Calculated properties

Task: estimate the PBEsol result for NiCo2Sn2 (space group P-6m2, no. 187) (remark: not the ground state).
Answer: volume per atom 15.0 Å³ per atom

Task: estimate the r²SCAN result for Ti2Zn3Sn (space group I41md, no. 109).
Answer: volume per atom 16.2 Å³ per atom

Q: What does r²SCAN give for FeNi4Zn3 (space group P4/mmm)?
A: The volume per atom is 11.6 Å³ per atom.

When BeO (P42/mnm) at ambient pressure is measured, the volume is 6.97 Å³/atom (diffraction).
Task: estimate the Tersoff (force field) result for β-BeO (at p = 5 GPa).
Answer: volume per atom 7.8 Å³ per atom

Task: estimate the r²SCAN result for MnIr3Al2 (space group P-3m1) (at 20 GPa).
Answer: volume per atom 12.8 Å³ per atom

Experimentally, unstrained BaSi2 (Pnma) has a volume of 29.03 Å³/atom (diffraction).
Task: estimate the r²SCAN result for orthorhombic BaSi2 (uniaxially strained by -3% along [010]).
Answer: volume per atom 29.2 Å³ per atom

Q: What does PET-MAD-S 1.6 (machine-learned potential) give for GaAlN2 (space group Cm) (-2.4% biaxial strain in the (001) plane)?
A: The volume per atom is 10.6 Å³ per atom.

Task: estimate the LDA result for K2GeBr4 (space group C2/m) (-0.5% biaxial strain in the (001) plane).
Answer: volume per atom 29.0 Å³ per atom

Task: estimate the PBEsol result for Ir2Ni2GeSi (space group P4mm, no. 99).
Answer: volume per atom 12.6 Å³ per atom

Q: What does r²SCAN give for CoRhS4 (space group P21/c, no. 14)?
A: The volume per atom is 15.0 Å³ per atom.

Task: estimate the r2SCAN+rVV10 result for InGeSe (space group R-3m, no. 166).
Answer: volume per atom 27.3 Å³ per atom

Experiment gives ScSe (Fm-3m) a volume of 20.09 Å³/atom (diffraction).
Task: estimate the r²SCAN result for ScSe (space group P63/mmc, no. 194).
Answer: volume per atom 20.6 Å³ per atom

Task: estimate the r²SCAN result for Ti3Mn4Al (space group P4/mmm, no. 123).
Answer: volume per atom 14.3 Å³ per atom

Q: What does MACE-MPA-0 (machine-learned potential) give for K2BaIrO4 (space group I-4m2, no. 119) (+1% biaxial strain parallel to (001))?
A: The volume per atom is 18.4 Å³ per atom.

Task: estimate the r²SCAN result for MgAgGaSe2S (space group P1, no. 1).
Answer: volume per atom 24.2 Å³ per atom

Task: estimate the HSE06 result for Nb4Mo3Ru (space group Pmmm, no. 47).
Answer: volume per atom 16.2 Å³ per atom

Experimentally, Pb4Sb6S13 (P1) at ambient pressure has a volume of 25.01 Å³/atom (diffraction).
Q: What does r2SCAN+rVV10 give for Pb4Sb6S13 (space group P1, no. 1) (at p = 1 GPa)?
A: The volume per atom is 24.2 Å³ per atom.

Q: What does MACE-MPA-0 (machine-learned potential) give for MgHgSn2As2P2 (space group C2)?
A: The volume per atom is 27.1 Å³ per atom.

Q: What does r²SCAN give for TlYS2 (space group P63/mmc)?
A: The volume per atom is 26.2 Å³ per atom.

Task: estimate the r²SCAN result for La6Pt4Sn (space group Cmcm, no. 63).
Answer: volume per atom 30.0 Å³ per atom

Task: estimate the HSE06 result for La3GaO (space group P4/mmm, no. 123).
Answer: volume per atom 24.6 Å³ per atom

Q: What does optB88-vdW give for Al5P2As2Sb (space group R3m)?
A: The volume per atom is 23.6 Å³ per atom.

Task: estimate the r2SCAN+U result for MnAlTeO6 (space group C2/c, no. 15).
Answer: volume per atom 10.3 Å³ per atom

Task: estimate the HSE06 result for Cd2ZnSSe2 (space group P3m1).
Answer: volume per atom 25.8 Å³ per atom

Task: estimate the r2SCANh result for Cu2HgSnTeSe3 (space group Cm).
Answer: volume per atom 25.9 Å³ per atom

Q: What does PET-OMat-S (machine-learned potential) give for B2Al4AsSb5 (space group P3m1, no. 156)?
A: The volume per atom is 25.1 Å³ per atom.

Q: What does r²SCAN give for Fe2NiB (space group I-4, no. 82)?
A: The volume per atom is 9.7 Å³ per atom.

Task: estimate the PBEsol result for Sc5SbBi4 (space group Immm, no. 71).
Answer: volume per atom 25.9 Å³ per atom

Q: What does PBEsol give for In2GaAlP4 (space group R3m, no. 160) (-0.8% biaxial strain parallel to (0001))?
A: The volume per atom is 22.5 Å³ per atom.

In the lab, Ti3Pt (Pm-3n) shows a volume of 15.91 Å³/atom (diffraction).
Task: estimate the r²SCAN result for Cr3Si-type Ti3Pt.
Answer: volume per atom 15.8 Å³ per atom

As measured, GdZn (Pm-3m) has a volume of 23.68 Å³/atom (diffraction).
Task: estimate the r²SCAN result for B2 GdZn.
Answer: volume per atom 23.0 Å³ per atom

Q: What does rev-vdW-DF2 give for BaPbI (space group R-3m, no. 166) (uniaxially strained by +3% along [11-20])?
A: The volume per atom is 45.7 Å³ per atom.